Calculated properties

orthorhombic NbVO₄ [Pnc2, No. 30] / r2SCAN+rVV10 / net magnetization: 0.3 μB/atom
hexagonal Ba₃SbBO₃ [P6₃/mmc, No. 194] / GGA-PBE / net magnetization: 0.0 μB/atom
rhombohedral Tm₂Rh₃Cu [R3̄m, No. 166] / r²SCAN (remark: 4f moments left out) / net magnetization: 0.0 μB/atom
tetragonal HgZn₃Te₄ [P4̄m2, No. 115] / r²SCAN / net magnetization: 0.0 μB/atom
trigonal LaTiNbO₆ [P3, No. 143] / r²SCAN / net magnetization: 0.0 μB/atom
trigonal ZnBN [P3̄m1, No. 164] / r2SCAN+rVV10 / net magnetization: 0.0 μB/atom
orthorhombic RuAsP [Pmn2₁, No. 31] / vdW-DF3-opt2 / net magnetization: 0.0 μB/atom
monoclinic Cd₂(OH)₄·3H₂O [C2, No. 5] / r2SCAN+D3 / net magnetization: 0.0 μB/atom
orthorhombic Y₂ScC₄S [Imm2, No. 44] / r²SCAN / net magnetization: 0.0 μB/atom
V8C7 [Fm-3m] / r2SCAN+rVV10 / net magnetization: 0.0 μB/atom
hexagonal BaAgAs [P6̄m2, No. 187] / HSE / net magnetization: 0.0 μB/atom
MnFeBe4 [P-3m1] / r²SCAN / net magnetization: 0.0 μB/atom
weberite-type Ca₂Sb₂O₇ / r²SCAN / net magnetization: 0.0 μB/atom
orthorhombic RbAcHf₂O₆ [Pmn2₁, No. 31] / r²SCAN / net magnetization: 0.0 μB/atom
monoclinic LuHfHO₃ [Pc, No. 7] / r²SCAN / net magnetization: 0.0 μB/atom
sulvanite-type Cu₃VSe₄ / r2SCAN+rVV10 / net magnetization: 0.0 μB/atom
inverse Heusler Fe₂NiAl / GGA-PBE / net magnetization: 1.2 μB/atom; vs measured: saturation moment per atom 1.115 μB (inverse Heusler, Hg2CuTi type, SQUID magnetometry)
orthorhombic SrCaZn₄ [Imm2, No. 44] / r²SCAN / net magnetization: 0.0 μB/atom
LiPaO3 [R-3] / r²SCAN / net magnetization: 0.0 μB/atom
monoclinic CsTl₄Br₅ [C2/m, No. 12] / GGA-PBE / net magnetization: 0.0 μB/atom
Pd4S [P-421c] / r²SCAN / net magnetization: 0.0 μB/atom
orthorhombic K₂CN₂ [Cmc2₁, No. 36] / r²SCAN / net magnetization: 0.0 μB/atom
tetragonal Li₄ZnO₃ [I4̄m2, No. 119] / r2SCAN+rVV10 / net magnetization: 0.0 μB/atom
CsLa2Br5 [I4/mcm] / r2SCAN+rVV10 / net magnetization: 0.0 μB/atom